DFT results

rubidium vanadium oxide Rb3VO8 (space group I-42m, No. 121); DFT (PBEsol); volume: 16 Å³ per atom
CsRbNi2F6 (space group P4/mmm); r2SCAN+U; volume: 14 Å³ per atom
cubic K3Bi (space group Fm-3m); PET-MAD-S 1.6 (machine-learned potential); volume: 39 Å³ per atom; vs observed: K3Bi (P63/mmc): volume 45.17 Å³/atom (diffraction)
Cs2TlCl6 (space group Fm-3m); r2SCAN+rVV10; volume: 30 Å³ per atom